{"formula": "AlB2-type titanium diboride", "sg": "P6/mmm, #191", "xc": "vdW-DF3-opt2", "isotropic shear modulus [GPa]": 260, "polycrystalline Young's modulus E [GPa]": 585, "Poisson coefficient ν in the isotropic approximation": 0.124, "C11 [GPa]": 658, "C12 [GPa]": 70.7, "C13 [GPa]": 111, "experiment": "shear modulus 259 GPa (hexagonal, average shear modulus), Young's modulus 560 GPa (hexagonal), Poisson's ratio 0.1144 (ceramic, hot pressed, 98.9% TiB2, 1% void fraction), C11 690 GPa (hexagonal, single crystal, 298 K), C12 48 GPa (single crystal, dynamic resonance), C13 95.25 GPa (single crystal, 300 K)"}